Calculated properties

[r2SCAN+rVV10, harmonic, at constant volume] Na3AgBr4 (Pm-3m), element: Ag: isochoric heat capacity at 298 K from r2SCAN harmonic lattice dynamics = 194.4 J/(mol K)
[PET-OMAD-S (machine-learned potential)] BeZnTe2 (P-4m2): average linear thermal expansion coefficient at 300 K = 8.983 ×10⁻⁶ K⁻¹, Gruneisen gamma at 300 K = 0.967, Cp (300 K) = 90.48 J/(mol K), third-law entropy at 298.15 K = 133.00 J/(mol K)
[GGA-PBEsol] ordered InSb0.75P0.25 (P-43m): average linear thermal expansion coefficient at 300 K = 5.256 ×10⁻⁶ K⁻¹, Gruneisen gamma at 300 K = 0.602, Cp (300 K) = 47.88 J/(mol K), third-law entropy at 298.15 K = 83.20 J/(mol K)
[a learned potential, harmonic, on a structure that the potential relaxed and DFT didn't] LiSrAlAs2 (I-4m2), element: Sr: upper-to-lower edge frequency ratio of the lowest phonon band gap (machine-learning potential, 1 if no gap) = 1.4, MLIP zero-point energy E_ZPE = 39.4 meV atom⁻¹, vibrational contribution to the entropy at T = 298 K (ML potential) = 154.0 J/(mol K), strontium phonon band centre from a machine-learned interatomic potential = 90 1/cm, MLIP-predicted per-axis RMS thermal displacement of Sr atoms at 298 K = 0.117 Å
[a learned potential, quasi-harmonic to first order, at constant pressure, on a structure that the potential relaxed and DFT didn't] SmDyCuCoO6 (R3): constant-pressure heat capacity at 300 K from a machine-learning potential = 203 J/(mol K)
[a learned potential, harmonic, at constant volume, on a structure that the potential relaxed and DFT didn't] K2Cu9Se8 (C2/m), element: K: lattice specific heat Cv at 298 K (harmonic phonons, ML potential) = 454 J/(mol K)
[r2SCAN, harmonic, at constant volume] RbTaF6 (Fm-3m): isochoric heat capacity at 298 K from r2SCAN harmonic lattice dynamics = 168.8 J/(mol K)
[GGA-PBEsol] TiRh3 (Pm-3m): average linear thermal expansion coefficient at 300 K = 8.178 ×10⁻⁶ K⁻¹, Gruneisen gamma at 300 K = 2.202, Cp (300 K) = 97.48 J/(mol K), third-law entropy at 298.15 K = 122.44 J/(mol K)
[GGA-PBEsol] rock-salt LiI: average linear thermal expansion coefficient at 300 K = 46.43 ×10⁻⁶ K⁻¹, Gruneisen gamma at 300 K = 2.047, Cp (300 K) = 51.90 J/(mol K), third-law entropy at 298.15 K = 82.88 J/(mol K) [measured: linear thermal expansion coefficient 58 10⁻⁶/K (273 K), Grüneisen parameter 2.19 (NaCl structure, from thermal data), heat capacity 51 J/(mol K) (298.15 K, evaluated compilation), standard entropy 86.7 J/(mol K) (cubic, 298 K)]
[GGA-PBEsol] ordered Ba0.75Sr0.25S (Pm-3m): average linear thermal expansion coefficient at 300 K = 13.54 ×10⁻⁶ K⁻¹, Gruneisen gamma at 300 K = 1.502, Cp (300 K) = 48.80 J/(mol K), third-law entropy at 298.15 K = 77.18 J/(mol K)
[GGA-PBEsol] BeZn2Se3 (I-4m2): lowest optical phonon frequency at Γ (imaginary shown as negative) = 64.84 1/cm, average linear thermal expansion coefficient at 300 K = 7.346 ×10⁻⁶ K⁻¹, Gruneisen gamma at 300 K = 0.839, Cp (300 K) = 136.08 J/(mol K), third-law entropy at 298.15 K = 188.40 J/(mol K)
[a learned potential, harmonic, at constant volume, on a structure that the potential relaxed and DFT didn't] Cs2LiBiO4 (Cmc21): lattice specific heat Cv at 298 K (harmonic phonons, ML potential) = 168.8 J/(mol K)